First-principles data

- Sr3As2O (space group Pbam): r2SCAN+rVV10 elastic stiffness constant C$_{11}$ 76.8 GPa, elastic stiffness constant C$_{12}$ 23.1 GPa, elastic stiffness constant C$_{13}$ 36.9 GPa, elastic stiffness constant C$_{22}$ 69.5 GPa, elastic stiffness constant C$_{23}$ 34.2 GPa, elastic stiffness constant C$_{33}$ 125 GPa
- monoclinic Ce$_4$CI$_2$BrCl$_2$ (space group C2/m, no. 12): r2SCAN+U first-neighbor distance r(Ce–C) 2.55 Å, first-neighbor distance r(Ce–Cl) 2.86 Å, first-neighbor distance r(Ce–Br) 3.18 Å, first-neighbor distance r(Ce–I) 3.26 Å
- rhombohedral BaTiO3 (space group R3m), Ru on Ba's site: DD-RSH-CAM (remark: further charges may be stable) transition level (4+/2+) above E$_v$ 1.61 eV, transition level (4+/2+) below E$_c$ 3.61 eV, double donor level (2+/+) above E$_v$ 2.26 eV, double donor level (2+/+) below E$_c$ 2.96 eV, donor level (+/0) above E$_v$ 3.20 eV, donor level (+/0) below E$_c$ 2.02 eV
- orthorhombic Ca$_5$ScMg$_6$ (space group Immm, no. 71): r2SCAN bandwidth of hyperbolic dispersion 0.00 eV, average interband ε₂ between 800 and 2500 nm 18
- rhombohedral ordered GeS$_{0.2}$Se$_{0.4}$Te$_{0.4}$ (space group R3m, no. 160): PBEsol lowest zone-center optical phonon frequency (negative if imaginary) 42.31 1/cm
- rhombohedral Y$_3$Ag$_4$AsS$_8$ (space group R-3m, no. 166): r2SCAN basal-plane hole effective mass 0.49 m0, effective mass of holes in the c direction 0.75 m0
- cubic Pd$_3$TlH (space group Pm-3m, no. 221), electron carriers: r2SCAN+SOC (remark: The undoped crystal's own electrons and holes change the coefficient by 10 μV/K or more up to 10²¹ per cm³ at 300 K, up to 10²¹ at 600 K and up to 10²¹ at 900 K, and the second set's often at heavier doping and lower temperature too. Those values, of which some even have their sign reversed, hang on the overlap, and on giving electrons and holes the same relaxation time. r2SCAN can close a real gap. HSE06 gives these bands no gap) absolute Seebeck coefficient S(T = 900 K) at doping level N = 1e+18 cm⁻³ 23 uV/K, absolute Seebeck coefficient S(T = 900 K) at doping level N = 1e+19 cm⁻³ 23 uV/K, absolute Seebeck coefficient S(T = 900 K) at doping level N = 1e+20 cm⁻³ 22 uV/K, absolute Seebeck coefficient S(T = 900 K) at doping level N = 1e+21 cm⁻³ 14 uV/K
- CoF2 (space group P42/mnm): PBE+D3 (remark: D3 may have made this false) spin magnetic moment of Co 2.51 μB; vs experimental value: ordered moment 2.57 μB (rutile, powder, for Co, neutron diffraction)
- monoclinic C$_{14}$H$_9$F$_5$N$_2$O$_2$ (space group P2$_1$, no. 4): r2SCAN+rVV10 ΔE$_f$ -0.48 eV per atom
- epsilon-InSe: r2SCAN+rVV10 κ$_L$ along a at 300 K (BTE, r2SCAN) 11.48 W m-1 K-1, κ$_{ph}$(300 K) parallel to b from the Peierls–Boltzmann equation at the r²SCAN level 11.48 W m-1 K-1, lattice thermal conductivity κ$_L$ in the c direction at 300 K from the phonon BTE with the r2SCAN functional 1.47 W m-1 K-1, κ-weighted median phonon MFP (r2SCAN, BTE, 300 K) 85.7 nm, isotope-pure κ$_{ph}$ at T = 300 K, averaged over directions (BTE, r2SCAN) 8.30 W m-1 K-1, four-phonon scattering fraction for heat-carrying modes at 300 K from the Boltzmann transport equation with r2SCAN 15.2 %; vs experimental value: InSe (R3m): thermal conductivity 8.5 W/(m K) (in the basal plane, 295 K, beam-offset time-domain thermoreflectance), thermal conductivity 0.76 W/(m K) (along c, 295 K, time-domain thermoreflectance)
- tetragonal YTa$_2$Rh$_3$ (space group P4/mmm, no. 123): PET-OMat-S (machine-learned potential) lowest zone-center optical phonon frequency (negative if imaginary) 50.09 1/cm
- triclinic Sc$_7$TaW$_{12}$O$_{48}$ (space group P1, no. 1): r2SCAN incompressibility 38 GPa